DFT results

Task: estimate the DFT (r2SCAN) result for lithium cuprate (space group Immm, no. 71).
Answer: electron density-of-states effective mass 12 mₑ, Nc at 300 K 1.1e+21 cm⁻³, energy of the next same-spin conduction band above the lowest conduction band 2.11 eV, hole effective mass 2.2 mₑ, effective hole mass for density of states calculations 9.9 mₑ and NV (300 K) 7.8e+20 cm⁻³

Q: What does DFT (r2SCAN) give for alpha-zinc phosphate?
A: The Zn RMS displacement per axis at 0 K is 0.046 Å, the P RMS displacement per axis at 0 K is 0.042 Å and the O RMS displacement per axis at 0 K is 0.061 Å.

Q: What does DFT (r2SCAN) give for CuNb (space group Cmcm, no. 63)?
A: The magnetization M is 0.00 Bohr magnetons per atom.

Q: What does r2SCAN+U give for Mn8Ca7SrO21 (space group P1, no. 1)?
A: The ρλ product along the least favorable axis is 155 ×10⁻¹⁶ Ω m² and the current spin polarisation P is 100 %.

Task: estimate the r2SCAN+rVV10 result for TaNSe (space group R-3m, no. 166).
Answer: number of electrons in occupied 5d states per Ta atom 2.9, normalized first moment of the occupied Ta 5d projected density of states about the VBM -4.68 eV, number of electrons in occupied 2p states per N atom 4.1, normalized first moment of the occupied N 2p projected density of states about the VBM -5.22 eV, number of electrons in occupied 4p states per Se atom 4.3 and normalized first moment of the occupied Se 4p projected density of states about the VBM -2.91 eV

Q: What does DFT (r2SCAN) give for ZnCuPtMg3Y3 (space group P-6, no. 174)?
A: The interband ε2 at 3 eV is 7.7 and the interband ε2 at 5 eV is 6.2.

Task: estimate the DFT (r2SCAN) result for ZnFe2Ti2 (space group Immm, no. 71).
Answer: interband ε2 at 0.5 eV 66, interband ε2 at 0.75 eV 44, interband ε2 at 1 eV 32, interband ε2 at 1.25 eV 28, interband ε2 at 1.5 eV 26 and interband ε2 at 2 eV 22

Task: estimate the r2SCAN+rVV10 and HSE06 result for Eu4OCl6 (space group P63mc).
Answer: high-frequency dielectric constant 3.37, vibrational part of the static dielectric constant 4.60, RI 1.84, birefringence magnitude 0.019, sub-bandgap reflectance 0.087 and αel 28.1 Å³ per formula unit

Task: estimate the r2SCAN with HSE06 band edges result for interstitial beryllium in Be2ZnSe3 (space group Cc, no. 9) (in the growth limit that most favours this defect) (remark: further charges may be stable).
Answer: formation energy (EF = Eg/2) 3.01 eV

Task: estimate the DFT-PBEsol result for Al4NiPt2Cu (space group Cmmm, no. 65).
Answer: E_f -0.71 eV atom⁻¹

Q: What does DFT (r2SCAN) give for BiGaAu6Ba2 (space group C2/m, no. 12)?
A: The ρλ product along the least favorable axis is 45.5 ×10⁻¹⁶ Ω m².

Task: estimate the DFT (r2SCAN) result for Sn3Ir2 (space group P6_3/mmc, no. 194).
Answer: magnetization M 0.00 Bohr magnetons per atom

Q: What does DFT (r2SCAN) give for Ga2SeS2 (space group Cc, no. 9)?
A: The average Ga Bader charge is 1.23 e, the average Se Bader charge is -0.71 e and the average S Bader charge is -0.88 e.

Experimentally, DyFeO3 (Pnma) has a formation enthalpy of -1370 kJ/mol (298.15 K, solid-state electrochemical cells and DSC).
Task: estimate the r2SCAN+U result for dysprosium orthoferrite (space group Pnma, no. 62).
Answer: E_f -2.90 eV atom⁻¹

Q: What does r2SCAN+rVV10 give for ZnGa2O4(110) with a Cs(110) overlayer (remark: this method failed a lab check: work of separation)?
A: The separation work is 1.12 J/m^2.

Task: estimate the HSE06+SOC result for electrons in In2Te5(I) (space group Cc).
Answer: largest ratio of power factor to scattering time at 300 K 5.4 ×10¹⁰ W/(m K² s), largest ratio of power factor to scattering time at 600 K 14 ×10¹⁰ W/(m K² s) and largest ratio of power factor to scattering time at 900 K 21 ×10¹⁰ W/(m K² s)

Task: estimate the r2SCAN+rVV10 with HSE06 band edges result for nitrogen at the oxygen position in Te4O9 (space group R-3, no. 148) (on the 18f position with (x, y, z) = (0.03, 0.77, 0.55)) (remark: further charges may be stable).
Answer: 0–0 transition energy for electron capture starting from charge state 0 2.12 eV, Franck–Condon relaxation energy on electron trapping by the 0 charge state 1.05 eV, ⟨ħω⟩ (e⁻ capture, initial q = 0) 47 meV, lower bound to the Huang-Rhys S factor for electron capture at a centre in charge state 0 22.4, classical electron capture barrier ΔEb (initial charge 0) 0.27 eV and photoluminescence peak energy for radiative recombination of a conduction-band electron with the defect in charge state 0 1.06 eV

Task: estimate the PBE0 result for a hydrogen–nitrogen defect pair (H(i)–N(i)) in wurtzite aluminum nitride (space group P6_3mc, no. 186) (remark: H_i–N_i(-4) may not be converged).
Answer: binding energy of the complex (energy cost of separating the pair) for H(i)^-1 + N(i)^-3 -> (H(i)-N(i))^-4 -0.79 eV

Q: What does SOGGA11 give for SnCd4SiO8 (space group P2/m, no. 10)?
A: The hole effective mass mh* harmonically averaged over directions is 6.186 mₑ.

Task: estimate the r2SCAN+rVV10 result for AmNaCs2Br6 (space group Fm-3m, no. 225).
Answer: average Cs Bader charge 0.88 e, average Na Bader charge 0.87 e, average Am Bader charge 1.87 e and average Br Bader charge -0.75 e

Task: estimate the DFT (r2SCAN) result for CrNi4Cu (space group P4/mmm).
Answer: bare intraband plasma frequency ħω_p 3.69 eV, minimum unscreened plasma energy over polarizations 3.07 eV, lowest plasmon excitation energy 11.39 eV, quasi-static Q_LSPR (−ε1/ε2) at 633 nm 0.44, solar absorptivity of the opaque material 32 % and visible light transmittance of a 10 nm film 20 %

Q: What does r2SCAN+rVV10 give for the (010) surface of Y2Se2S (space group Immm) (ending in Y2Se2S over Y2Se2S)?
A: The surface energy is 0.60 J/m^2.

Q: What does hybrid DFT (HSE06) give for antimony at the selenium position in In6Se7 (space group P2_1/m, no. 11) (2e (0.24, 0.25, 0.23))?
A: The (-1/0) acceptor level above the valence band is 0.00 eV and the (-1/0) acceptor level below the conduction band is 0.31 eV.

Task: estimate the DFT (r2SCAN) result for Na6(SO4)2ClF (space group Fm-3m).
Answer: average on-site IFC (Na) 56 N/m, average on-site IFC (S) 1248 N/m, average on-site IFC (Cl) 42 N/m, average on-site IFC (O) 356 N/m and average on-site IFC (F) 105 N/m